Computed values

compound  space group  case  measured  functional  remark  result
ZrNbHgC  P-3m1  -  -  r2SCAN  -  total magnetic moment per atom 0.00 μB per atom
Ni4Rh4Zn  I4/mmm  -  -  r2SCAN  -  Ni 3d orbital occupancy per atom 8.8; occupied Ni 3d band center relative to the Fermi level -2.13 eV; Rh 4d orbital occupancy per atom 8.3; occupied Rh 4d band center relative to the Fermi level -3.02 eV; Zn 3d orbital occupancy per atom 10; occupied Zn 3d band center relative to the Fermi level -7.36 eV
Ba1 In6 Pt4  I-42m  -  -  r²SCAN+D3(BJ)-ATM  doubtful: it includes the strain energy of another functional's geometry  formation energy -0.68 eV/atom
As2 Se3  C2/m  +1.5% [100] uniaxial strain  unstrained As2 Se3 (C2/m): volume 23.13 Å³/atom (diffraction)  PET-OMat-S+D3(BJ) (machine-learned potential)  -  cell volume per atom 23.5 A^3/atom
ZnIn2SnAs4  I-42m  (211) surface  -  r2SCAN  -  surface formation energy 0.68 J/m^2
B2 TiCo  -  -  formation enthalpy -82.6 kJ/mol (298 K, direct synthesis calorimetry)  BEEF-vdW, with its ensemble's spread  -  formation energy -0.39 eV/atom
Ca2 O3 Zn1  Immm  p-type carriers  -  r²SCAN + spin-orbit coupling  -  (S²σ/τ)_max at T = 300 K 58 ×10¹⁰ W/(m K² s); (S²σ/τ)_max at T = 600 K 80 ×10¹⁰ W/(m K² s); (S²σ/τ)_max at T = 900 K 83 ×10¹⁰ W/(m K² s)
(11-23) B7 P7 Si2 surface  R3m  -  -  r2SCAN  -  surface formation energy 1.74 J/m^2
B1 Ga2 N1 P2  Cm  -  -  MACE-MPA-0 (machine-learned potential)  -  lowest optical phonon frequency at Γ (imaginary shown as negative) 102.0 cm⁻¹
Hf1 P2 Sb2 Zr3  P3m1  -  -  r2SCAN  -  DOS(E_F) (with SOC) 0.24 per eV per atom
zinc-blende GeSi  F-43m  F on Ge's site  -  r²SCAN with HSE06 band edges  -  number of unpaired spins in charge state +1 0.00; number of unpaired spins in charge state 0 1; number of unpaired spins in charge state -1 0.00
Ge1 Mn1 Pd1  P-62m  double counting: fixed, kelvin: 600, wavelength: 633  -  r²SCAN+DMFT at 600 K with a fixed double counting, paramagnetic, from the conductivity under 0.5 eV  -  DMFT plasma energy from the partial conductivity sum rule with a cutoff of 0.5 eV 3.79 eV
Fe1 Ga1 O6 Te1  P-31c  600 K  -  r²SCAN+U  -  phononic part of the thermal conductivity for heat flow along the crystallographic a axis 4.6 W/(m·K); κ_ph ∥ b 4.6 W/(m·K); κ_lat (c axis) 4.4 W/(m·K)
amorphous W38Zr62 alloy  -  -  -  r2SCAN  a learned potential made the glass  volumetric mass density 10.3 g/cm3
Ca1 La1 N1  P4/nmm  -  -  r²SCAN+rVV10  -  partial DOS of Ca 3d states at E_F per eV and Ca atom 0.45; partial DOS of La 5d states at E_F per eV and La atom 0.53; partial DOS of La 4f states at E_F per eV and La atom 0.045; partial DOS of N 2p states at E_F per eV and N atom 0.070
Al2 La2 Pd1  C2/m  point defect Ga(Al) (4-fold site), 1 out of 12  -  HSE06  -  density of states within about 0.4 eV of the Fermi energy 0.647 states/eV per atom
Br1 F6 Li1  C2/m  -  -  r²SCAN+rVV10  -  electron effective mass along a direction 3° from [101] 1.3 m0; electron effective mass along a direction 3° from [10−1] 4.8 m0; m_e*[010] 15 m0
Bi2 Na2 O1 Ti2  I4/mmm  -  -  r2SCAN  -  V_zz at the Na nucleus 0.22 ×10²¹ V/m²; quadrupole asymmetry parameter for sodium 0.20; Na quadrupolar coupling constant C_Q (absolute value) 0.543 MHz; highest nuclear quadrupole resonance frequency of sodium 0.273 MHz; V_zz at the Ti nucleus 4.58 ×10²¹ V/m²; quadrupole asymmetry parameter for titanium 0.29
CdI2-type GeI2  -  -0.75% (0001) biaxial strain  unstrained GeI2 (P-3m1): band gap 2.59 eV (optical measurement)  r²SCAN+rVV10  -  calculated direct gap E_g,dir 2.225 eV
Cd1 S2 Zn1  Pmc2_1  point defect Pr(Cd), in the growth environment that most promotes this defect  -  r²SCAN with HSE06 band edges  -  formation energy (charge +1, Fermi level at VBM) -0.53 eV; formation energy (charge 0, Fermi level at VBM) 2.05 eV; formation energy (charge -1, Fermi level at VBM) 5.24 eV
Ca3 Mg2 Zn9  Immm  -  -  r2SCAN  -  imaginary part of the interband dielectric function at 0.5 eV 78; imaginary part of the interband dielectric function at 0.75 eV 61; imaginary part of the interband dielectric function at 1 eV 45; imaginary part of the interband dielectric function at 1.25 eV 35; imaginary part of the interband dielectric function at 1.5 eV 37; imaginary part of the interband dielectric function at 2 eV 20
TiV6Al2  C2/m  -  -  r2SCAN  -  C46 -21.2 GPa
Cr1 Dy4 Ga12  Im-3m  -  -  r2SCAN  -  shear modulus of elasticity 50.8 GPa; elastic modulus 126 GPa; Poisson's ratio σ 0.24; crystal density 8.07 g/cm3; incompressibility K 80.9 GPa; universal elastic anisotropy (A_U) 0.01
KHgF3 (110)/InAs (110) heterojunction, coincidence cell 2  -  -  -  r²SCAN+rVV10 with HSE06 band edges  -  VBM of KHgF3 relative to InAs -2.26 eV; CBM of KHgF3 relative to InAs -0.381 eV
Ni1 Sn2  Cmce  -  -  r2SCAN  -  real part of the dielectric constant at a wavelength of 633 nm 2.0; ε_2 at 633 nm 35
YSc2Zn9  R-3m  -  -  r2SCAN  -  imaginary part of the interband dielectric function at 3 eV 13; imaginary part of the interband dielectric function at 5 eV 11
Ge1 Rh7  Fm-3m  -  -  r2SCAN  -  imaginary part of the interband dielectric function at 3 eV 14; imaginary part of the interband dielectric function at 5 eV 6.1
bilayer with MoSTe on top of Mo0.75W0.25S2  -  -  -  r²SCAN+rVV10 with HSE06 band edges  -  CBM of MoSTe relative to Mo0.75W0.25S2 0.771 eV
Na2 Pd3 S4  Fddd  -  -  r²SCAN shifted to the HSE06 gap  -  calculated absorption threshold measured from the band-gap energy 0.39 eV; E_onset (direct absorption, α = 10/μm) 2.20 eV; 589 nm absorption coefficient due to k-conserving transitions 4.6 per μm; ideal solar cell efficiency for a 0.5 μm thick absorber with direct absorption only 19.3 %
Cu1 Fe1 La2 O6  P2_1/c  -  -  r²SCAN+U  -  saturation magnetic polarisation J_s 0.30 T
Ag2BiAlSe4  Pmn21  -  -  r²SCAN shifted to the HSE06 gap + spin-orbit coupling  -  refractive index for 589 nm light polarised parallel to the a-axis 3.41; refractive index n_b at 589 nm 3.10; c-axis refractive index at 589 nm 3.53
Hf7Co2Sn2  Imm2  -  -  r2SCAN  -  absorptive part ε_2 of the interband dielectric function averaged from 800 to 2500 nm 30